First-principles data

When Ca2MgZn2 (space group Cmmm) is calculated with r2SCAN, the energy above hull is 22 meV/atom, the cohesive energy is 1.98 eV/atom, the states at Fermi level is 0.60 per eV per atom, the unenhanced Sommerfeld coefficient is 7.10 mJ/(mol K²) and the density is 3.07 g/cm³. We ran r2SCAN on UTc2Cu (space group P4/mmm) and found that its energy above hull is 9 meV/atom, its cohesive energy is 5.56 eV/atom, its states at Fermi level is 0.79 per eV per atom, its unenhanced Sommerfeld coefficient is 7.44 mJ/(mol K²), its density is 13.41 g/cm³ and its formation energy with spin-orbit coupling is -0.130 eV/atom. When Y2MgZn3Ga4 (space group P-4m2) is calculated with r2SCAN, the energy above hull is 48 meV/atom, the cohesive energy is 3.05 eV/atom, the states at Fermi level is 0.23 per eV per atom, the unenhanced Sommerfeld coefficient is 5.3 mJ/(mol K²) and the density is 6.03 g/cm³. We ran r2SCAN on YbNi4As2 (space group P42/mnm) and found that its energy above hull is 1 meV/atom, its cohesive energy is 4.37 eV/atom, its states at Fermi level is 0.89 per eV per atom, its unenhanced Sommerfeld coefficient is 14.70 mJ/(mol K²), its density is 9.63 g/cm³ and its formation energy with spin-orbit coupling is -0.611 eV/atom. Experiment gives it a Sommerfeld coefficient of 95.9 mJ/(mol K²) (below 6 K, from the heat capacity, on a single crystal). We ran r2SCAN+rVV10 on Ta2PtTe6 (space group C2/m) and found that its energy above hull is 47 meV/atom, its cohesive energy is 4.58 eV/atom, its states at Fermi level is 0.23 per eV per atom, its unenhanced Sommerfeld coefficient is 4.77 mJ/(mol K²), its density is 8.88 g/cm³ and its formation energy with spin-orbit coupling is -0.364 eV/atom. When GaTi4Se8 (space group F-43m) is calculated with r2SCAN, the energy above hull is 0.0 meV/atom, the cohesive energy is 4.45 eV/atom, the states at Fermi level is 0.20 per eV per atom, the unenhanced Sommerfeld coefficient is 6.2 mJ/(mol K²) and the density is 5.13 g/cm³. We ran r2SCAN on TaNi3Pd2 (space group Cmmm) and found that its energy above hull is 95 meV/atom, its cohesive energy is 5.25 eV/atom, its states at Fermi level is 0.52 per eV per atom, its unenhanced Sommerfeld coefficient is 7.38 mJ/(mol K²), its density is 12.11 g/cm³ and its formation energy with spin-orbit coupling is -0.237 eV/atom. When SrPdSn3 (space group I4mm) is calculated with r2SCAN, the energy above hull is 0.0 meV/atom, the cohesive energy is 3.73 eV/atom, the states at Fermi level is 0.36 per eV per atom, the unenhanced Sommerfeld coefficient is 4.25 mJ/(mol K²), the density is 6.94 g/cm³ and the formation energy with spin-orbit coupling is -0.589 eV/atom. When Y6CrSb2 (space group P-62m) is calculated with r2SCAN+rVV10, the energy above hull is 7 meV/atom, the cohesive energy is 4.59 eV/atom, the states at Fermi level is 0.52 per eV per atom, the unenhanced Sommerfeld coefficient is 10.98 mJ/(mol K²), the density is 5.45 g/cm³ and the formation energy with spin-orbit coupling is -0.655 eV/atom. We ran r2SCAN+rVV10 on Ba3Cd2As4 (space group C2/m) and found that its energy above hull is 0.0 meV/atom, its cohesive energy is 3.46 eV/atom, its states at Fermi level is 0.08 per eV per atom, its unenhanced Sommerfeld coefficient is 1.80 mJ/(mol K²) and its density is 5.87 g/cm³. We ran r2SCAN on NbNi12Ga3 (space group P4/mmm) and found that its energy above hull is 0.0 meV/atom, its cohesive energy is 4.72 eV/atom, its states at Fermi level is 0.49 per eV per atom, its unenhanced Sommerfeld coefficient is 18.7 mJ/(mol K²) and its density is 9.24 g/cm³. We ran r2SCAN on NiInTiSe3 (space group P21/m) and found that its energy above hull is 78 meV/atom, its cohesive energy is 4.02 eV/atom, its states at Fermi level is 0.45 per eV per atom, its unenhanced Sommerfeld coefficient is 6.36 mJ/(mol K²) and its density is 5.82 g/cm³. When Cu9Ag (space group Pmmm) is calculated with r2SCAN, the energy above hull is 42 meV/atom, the cohesive energy is 3.75 eV/atom, the states at Fermi level is 0.28 per eV per atom, the unenhanced Sommerfeld coefficient is 6.6 mJ/(mol K²) and the density is 9.36 g/cm³. When K6HgO2 (space group P-31m) is calculated with r2SCAN+rVV10, the energy above hull is 74 meV/atom, the cohesive energy is 2.12 eV/atom, the states at Fermi level is 0.36 per eV per atom, the unenhanced Sommerfeld coefficient is 7.56 mJ/(mol K²), the density is 2.43 g/cm³ and the formation energy with spin-orbit coupling is -0.801 eV/atom. When NbO2 (space group C2/m) is calculated with r2SCAN, the energy above hull is 47 meV/atom, the cohesive energy is 6.78 eV/atom, the states at Fermi level is 0.14 per eV per atom, the unenhanced Sommerfeld coefficient is 1.02 mJ/(mol K²) and the density is 5.11 g/cm³. Experiment gives NbO2 (I41/a) a density of 5.9 g/cm³ (single crystal, 293 K). Experiment gives NbO2 (tetragonal, I41/a) a cohesive energy of 6.9272 eV per atom (0 K). We ran r2SCAN on Ca2MgIr3Ge4 (space group P-4m2) and found that its energy above hull is 94 meV/atom, its cohesive energy is 4.87 eV/atom, its states at Fermi level is 0.53 per eV per atom, its unenhanced Sommerfeld coefficient is 12.4 mJ/(mol K²), its density is 8.66 g/cm³ and its formation energy with spin-orbit coupling is -0.583 eV/atom. When La2Ni4PtGe3 (space group P-4m2) is calculated with r2SCAN, the energy above hull is 60 meV/atom, the cohesive energy is 5.04 eV/atom, the states at Fermi level is 0.71 per eV per atom, the unenhanced Sommerfeld coefficient is 16.7 mJ/(mol K²), the density is 8.94 g/cm³ and the formation energy with spin-orbit coupling is -0.656 eV/atom. We ran r2SCAN on Ca4MgZn2 (space group R-3m) and found that its energy above hull is 68 meV/atom, its cohesive energy is 1.96 eV/atom, its states at Fermi level is 0.66 per eV per atom, its unenhanced Sommerfeld coefficient is 10.92 mJ/(mol K²) and its density is 2.55 g/cm³. When ZnIn2Ga (space group P4/mmm) is calculated with r2SCAN, the energy above hull is 130 meV/atom, the cohesive energy is 2.16 eV/atom, the states at Fermi level is 0.39 per eV per atom, the unenhanced Sommerfeld coefficient is 3.68 mJ/(mol K²) and the density is 7.17 g/cm³. We ran r2SCAN on Sr2Mg3AlSn4 (space group P-4m2) and found that its energy above hull is 58 meV/atom, its cohesive energy is 2.95 eV/atom, its states at Fermi level is 0.20 per eV per atom, its unenhanced Sommerfeld coefficient is 4.7 mJ/(mol K²), its density is 4.52 g/cm³ and its formation energy with spin-orbit coupling is -0.412 eV/atom. We ran r2SCAN on Ti3PO2 (space group P-3m1) and found that its energy above hull is 360 meV/atom, its cohesive energy is 5.81 eV/atom, its states at Fermi level is 0.49 per eV per atom, its unenhanced Sommerfeld coefficient is 6.90 mJ/(mol K²) and its density is 4.91 g/cm³. When Sr5LaIn6 (space group Cmmm) is calculated with r2SCAN, the energy above hull is 26 meV/atom, the cohesive energy is 2.83 eV/atom, the states at Fermi level is 0.54 per eV per atom, the unenhanced Sommerfeld coefficient is 15.2 mJ/(mol K²) and the density is 5.31 g/cm³. When Nb3Ru3Pd2 (space group Pmmm) is calculated with r2SCAN, the energy above hull is 99 meV/atom, the cohesive energy is 6.05 eV/atom, the states at Fermi level is 0.78 per eV per atom, the unenhanced Sommerfeld coefficient is 14.72 mJ/(mol K²) and the density is 10.76 g/cm³. We ran r2SCAN on LaY2InO (space group P4/mmm) and found that its energy above hull is 51 meV/atom, its cohesive energy is 5.02 eV/atom, its states at Fermi level is 0.60 per eV per atom, its unenhanced Sommerfeld coefficient is 7.10 mJ/(mol K²) and its density is 6.35 g/cm³. We ran r2SCAN on HfCu4In (space group F-43m) and found that its energy above hull is 18 meV/atom, its cohesive energy is 4.19 eV/atom, its states at Fermi level is 0.50 per eV per atom, its unenhanced Sommerfeld coefficient is 7.14 mJ/(mol K²), its density is 10.54 g/cm³ and its formation energy with spin-orbit coupling is -0.135 eV/atom. When Mo2As3 (space group C2/m) is calculated with r2SCAN, the energy above hull is 0.0 meV/atom, the cohesive energy is 4.27 eV/atom, the states at Fermi level is 0.36 per eV per atom, the unenhanced Sommerfeld coefficient is 4.20 mJ/(mol K²) and the density is 7.93 g/cm³. We ran r2SCAN on WPt2 (space group I4/mmm) and found that its energy above hull is 52 meV/atom, its cohesive energy is 6.74 eV/atom, its states at Fermi level is 0.61 per eV per atom, its unenhanced Sommerfeld coefficient is 4.32 mJ/(mol K²), its density is 20.72 g/cm³ and its formation energy with spin-orbit coupling is -0.271 eV/atom. We ran r2SCAN on Ca5Au6Si4 (space group Cm) and found that its energy above hull is 5 meV/atom, its cohesive energy is 4.06 eV/atom, its states at Fermi level is 0.38 per eV per atom, its unenhanced Sommerfeld coefficient is 13.5 mJ/(mol K²), its density is 8.06 g/cm³ and its formation energy with spin-orbit coupling is -0.770 eV/atom. When YNi4Rh2 (space group I4/mmm) is calculated with r2SCAN, the energy above hull is 94 meV/atom, the cohesive energy is 5.04 eV/atom, the states at Fermi level is 0.79 per eV per atom, the unenhanced Sommerfeld coefficient is 13.09 mJ/(mol K²) and the density is 9.18 g/cm³. We ran r2SCAN on Mg2InGa3 (space group C2/c) and found that its energy above hull is 109 meV/atom, its cohesive energy is 2.43 eV/atom, its states at Fermi level is 0.38 per eV per atom, its unenhanced Sommerfeld coefficient is 5.46 mJ/(mol K²) and its density is 5.20 g/cm³. When TaV2Fe3 (space group P4/mmm) is calculated with r2SCAN, the energy above hull is 94 meV/atom, the cohesive energy is 5.26 eV/atom, the states at Fermi level is 0.68 per eV per atom, the unenhanced Sommerfeld coefficient is 9.66 mJ/(mol K²), the density is 9.44 g/cm³ and the formation energy with spin-orbit coupling is -0.044 eV/atom. We ran r2SCAN on BaPd4SnAs2 (space group P4/mmm) and found that its energy above hull is 77 meV/atom, its cohesive energy is 4.08 eV/atom, its states at Fermi level is 0.48 per eV per atom, its unenhanced Sommerfeld coefficient is 8.96 mJ/(mol K²), its density is 8.43 g/cm³ and its formation energy with spin-orbit coupling is -0.650 eV/atom.